First-principles data

Within HSE06 hybrid DFT, Br_{O} in a-Ta2O5 (mean of the individual site values) (remark: this method missed its lab check; a learned potential made the glass; only 1 of 6 sites gave a value) is found to have a vertical CTL (0 → -1) vs. VBM of 4.89 eV and a vertical (Franck–Condon) 0 → -1 transition level below the CBM of 0.16 eV.
Within r²SCANh, ordered Cd0.25Zn0.75O [P-4m2] (under uniaxial strain of -1% in the [001] direction) is found to have a calculated bandgap of 1.5 eV. As measured, Cd0.25Zn0.75O (alloy, P63mc) has a band gap of 2.46 eV (film, near-band-edge luminescence).
Bi2EuS4 [Pnma] was studied in r2SCAN meta-GGA, where its single-crystal elastic constant C44 equals 35.5 GPa, its single-crystal elastic constant C55 equals 23.0 GPa and its single-crystal elastic constant C66 equals 29.7 GPa.
MgZnS2 [P3m1] (1 + 1 superlattice) was studied in BLYP+U, where its average volume per atom equals 23 Å³/atom.
Within r²SCAN + spin-orbit coupling, Br6Fr2TlY [Fm-3m] is found to have a r2SCAN band gap with spin-orbit coupling of 3.71 eV.
Zn3Al2Se6 [R3] was studied in r2SCAN meta-GGA, where its r2SCAN-BTE phonon thermal conductivity at room temperature, maximised over all directions equals 7.04 W/(m·K).
Within r²SCAN + spin-orbit coupling, AlCoMn2 [P4mm] is found to have a Co orbital moment for magnetization along the c axis of 0.038 μB and an orbital moment of Co for a-axis magnetisation of 0.044 μB.
Within r²SCAN+rVV10 with HSE06 band edges, monolayer SnS2 stacked on monolayer WSe2 is found to have a conduction band offset ΔEc (positive if lower in the bottom layer) of -1.350 eV.